Compound; Space group; Case; Theory; Remark; Result; lab value
C20H8F12N2O8Ru2; P-1, triclinic; -; r2SCAN+rVV10; -; CBM effective mass 3.90 mₑ; -
Ba4MgN6Si2; Fddd, orthorhombic; vacant barium site, at (x, y, z) = (0.12, 0.12, 0.47), Wyckoff 16g; DFT-HSE06; further charges may be stable; "double acceptor level (-/2-) above Ev 0.57 eV; double acceptor level (-/2-) below Ec 1.99 eV"; -
As2O7SrZn; P21/c, monoclinic; electron carriers; r2SCAN with spin–orbit coupling; -; "Seebeck coefficient S at T = 300 K and doping concentration 1e+18 cm⁻³ -388 μV K⁻¹; Seebeck coefficient S at T = 300 K and doping concentration 1e+19 cm⁻³ -199 μV K⁻¹; Seebeck coefficient S at T = 300 K and doping concentration 1e+20 cm⁻³ -62 μV K⁻¹"; -
Ni; Fm-3m; V substituting for Ni, 1 in 27; PBEsol+DMFT; -; "maximum long-time d-shell magnetic moment in the paramagnetic phase 0.295 μB; largest instantaneous d-shell magnetic moment 1.887 μB"; -
CsIn2La3Se6; P-1, triclinic; -; DFT-r2SCAN; -; net spin moment 0.00 Bohr magnetons per atom; -
LaMnOSe2; C2/m; -; DFT-r2SCAN; -; "mean Bader charge on lanthanum atoms 2.01 e; mean Bader charge on manganese atoms 1.29 e; mean Bader charge on oxygen atoms -1.32 e; mean Bader charge on selenium atoms -0.99 e"; -
As2H3LiO7; C2/m, monoclinic; -; DFT-r2SCAN; -; cell volume per atom 10.3 Å³ per atom; -
Ba3NdRu2O9; P63/m; -; DFT-r2SCAN; -; "square root of the c-axis mean-square displacement (MSD) of Ba at 298 K 0.116 angstrom; Ba RMS displacement ⊥ c at 298 K 0.092 angstrom; square root of the c-axis mean-square displacement (MSD) of Nd at 298 K 0.063 angstrom; Nd RMS displacement ⊥ c at 298 K 0.068 angstrom; square root of the c-axis mean-square displacement (MSD) of Ru at 298 K 0.067 angstrom; Ru RMS displacement ⊥ c at 298 K 0.061 angstrom"; -
WC-type NbN; P-6m2; -; DFT-r2SCAN; -; "shear modulus 225 GPa; tensile modulus 551 GPa"; "NbN (hexagonal epsilon-NbN, P63/mmc): shear modulus 200.5 GPa (ceramic, 300 K, ultrasonic interferometry); NbN (hexagonal): Young's modulus 480 GPa"
AlCMnY2; P4/mmm, tetragonal; -; r2SCAN with spin–orbit coupling; -; "MAE density -0.32 MJ/m³; magnetocrystalline energy -0.19 meV per magnetic atom"; -
Ag8SnZn2; C2/m, monoclinic; -; DFT-r2SCAN; -; ρλ product along the least favorable axis 14.3 ×10⁻¹⁶ Ω m²; -
C4ScTaW2; P63mc, hexagonal; -; DFT-PBEsol; -; "density 12.40 g/cm³; E_hull (compound itself excluded from the hull) 37 meV/atom; density of states at the Fermi energy 0.19 per eV per atom"; -
AgCl6HRb2; P21/c, monoclinic; -; r2SCAN+rVV10; -; "electron density-of-states effective mass 2.2 mₑ; 300 K effective density of conduction-band states NC 8.4e+19 cm⁻³; E_CB2 − E_CB1 0.04 eV; effective mass of a hole (m*h) 4.3 mₑ; effective hole mass for density of states calculations 10 mₑ; Nv at 300 K 8.4e+20 cm⁻³"; -
SrZnBi2; Pnma; -; r2SCAN+rVV10; -; "unscreened free-carrier plasma energy ħω_p 1.65 eV; lowest unscreened intraband plasma energy over electric-field directions 0.68 eV; lowest bulk plasmon energy 11.91 eV; solar absorptivity of the opaque material 48 %; T_lum (film thickness 10 nm) 26 %; spectral extent of optical hyperbolicity 0.11 eV"; -
TlCu2InCl6; R-3; -; WC; -; theoretical occupied-unoccupied gap 0.949 eV; -
monoclinic MoO2; P21/c; -; DFT-r2SCAN; -; "hyperbolic bandwidth 0.00 eV; chroma 26; CIE 1976 lightness (L*) 55; a* (redness/greenness) 23; b* value 12; smallest eigenvalue of the plasma frequency tensor 1.79 eV"; -